- LiCu3O2 (space group Ibam): HSE06 hybrid DFT theoretical least direct gap 1.88 eV, theoretical band gap with spin-orbit coupling 1.86 eV
- hexagonal Bi₂Ge₂Te₅ (space group P3̄m1): HSE06 hybrid DFT theoretical least direct gap 0.93 eV
- SrCdSi (space group F4̄3m): HSE06 hybrid DFT theoretical least direct gap 0.98 eV
- Li₆NBr₂Cl (space group I4/m): HSE06 hybrid DFT theoretical least direct gap 3.64 eV, theoretical band gap with spin-orbit coupling 3.49 eV
- Sr₉Bi₃Ir₈O₃₆ (space group R3): HSE06 hybrid DFT theoretical least direct gap 0.56 eV
- MnPo (space group P4/nmm): r2SCANh theoretical least direct gap 2.40 eV, density 6.54 g/cm³, energy above competing phases -202 meV/atom
- Sr₂ZnBiAs (space group Cmc2₁): HSE06 hybrid DFT theoretical least direct gap 0.86 eV, theoretical band gap with spin-orbit coupling 0.33 eV, theoretical least direct gap with spin-orbit coupling 0.62 eV
- K₂BaSbH (space group P4/mmm): HSE06 hybrid DFT theoretical least direct gap 1.22 eV, theoretical band gap with spin-orbit coupling 0.90 eV, theoretical least direct gap with spin-orbit coupling 1.01 eV
- PbFe₂F₈ (space group I4̄2m): r2SCAN+U theoretical least direct gap 3.16 eV, theoretical band gap with spin-orbit coupling 3.09 eV
- SnGeO₃ (space group P2₁/c): HSE06 hybrid DFT theoretical least direct gap 2.97 eV, theoretical band gap with spin-orbit coupling 2.85 eV, theoretical least direct gap with spin-orbit coupling 2.96 eV
- TiHSeCl (space group R3m): HSE06 hybrid DFT theoretical least direct gap 2.27 eV, theoretical band gap with spin-orbit coupling 1.92 eV
- HgGe2S4 (space group I4/m): HSE06 hybrid DFT theoretical least direct gap 2.04 eV, theoretical band gap with spin-orbit coupling 2.04 eV, theoretical least direct gap with spin-orbit coupling 2.04 eV
- CdIn4I6 (space group P4/mnc): r2SCAN+rVV10 theoretical least direct gap 1.71 eV, theoretical band gap with spin-orbit coupling 1.55 eV
- LiNb₃Cl₈ (space group Cmce): HSE06 hybrid DFT theoretical least direct gap 1.36 eV, theoretical band gap with spin-orbit coupling 1.35 eV
- RbLiU₂Se₅ (space group I4/mcm): HSE06 hybrid DFT theoretical least direct gap 1.14 eV
- gallium monoiodide (GaI) (space group I4/mmm): HSE06 hybrid DFT theoretical least direct gap 2.05 eV, theoretical band gap with spin-orbit coupling 1.41 eV, theoretical least direct gap with spin-orbit coupling 2.01 eV
- Tl₃Bi₃ZrSe₈ (space group R3̄m): r2SCAN+rVV10 theoretical least direct gap 0.89 eV, theoretical band gap with spin-orbit coupling 0.44 eV
- SrTi4N6 (space group Cmcm): r2SCAN meta-GGA theoretical least direct gap 0.88 eV
- RbSbSiS₄ (space group P2₁/m): r2SCAN+rVV10 theoretical least direct gap 2.22 eV, theoretical band gap with spin-orbit coupling 2.04 eV
- BiIrO₄ (space group C2/c): HSE06 hybrid DFT theoretical least direct gap 0.42 eV
- RbTaH₂Cl₈ (space group P1̄): r2SCAN+rVV10 theoretical least direct gap 3.23 eV, theoretical band gap with spin-orbit coupling 3.08 eV
- SrAuCrTe₃ (space group P2₁/m): HSE06 hybrid DFT theoretical least direct gap 0.29 eV
- B₂AsP (space group Pca2₁): HSE06 hybrid DFT theoretical least direct gap 1.97 eV
- NiSc₂NpO₈ (space group C2/m): r2SCAN+U theoretical least direct gap 0.78 eV, theoretical band gap with spin-orbit coupling 0.49 eV
- Sr2Bi2Te5 (space group P-3m1): HSE06 hybrid DFT theoretical least direct gap 1.08 eV, theoretical band gap with spin-orbit coupling 0.10 eV, theoretical least direct gap with spin-orbit coupling 0.10 eV
- rock-salt rubidium iodide: revPBE theoretical least direct gap 3.88 eV [measured: band gap 6.1 eV (rocksalt)]
- Na₃Cr(PO₄)₂ (space group C2/m): HSE06 hybrid DFT theoretical least direct gap 5.02 eV
- Ba2B10O17 (space group P-1), on the r2SCAN structure: PBE0 (remark: it relaxed far from the starting structure) theoretical least direct gap 8.48 eV
- Rb2TlMgF5 (space group Immm): r2SCAN meta-GGA theoretical least direct gap 5.20 eV, theoretical band gap with spin-orbit coupling 4.57 eV
- BiSbBr6 (space group C2): HSE06 hybrid DFT theoretical least direct gap 2.97 eV, theoretical band gap with spin-orbit coupling 2.37 eV, theoretical least direct gap with spin-orbit coupling 2.37 eV
- Cd(IO₃)F (space group P2₁2₁2₁): r2SCAN meta-GGA theoretical least direct gap 4.59 eV, theoretical band gap with spin-orbit coupling 4.17 eV
- Ag₂HgGeTe₃S (space group Cm): GW (G0W0@r2SCAN) theoretical least direct gap 0.71 eV, quasiparticle weight at valence top 0.72, quasiparticle weight at conduction bottom 0.74, theoretical band gap with spin-orbit coupling 0.63 eV, theoretical least direct gap with spin-orbit coupling 0.63 eV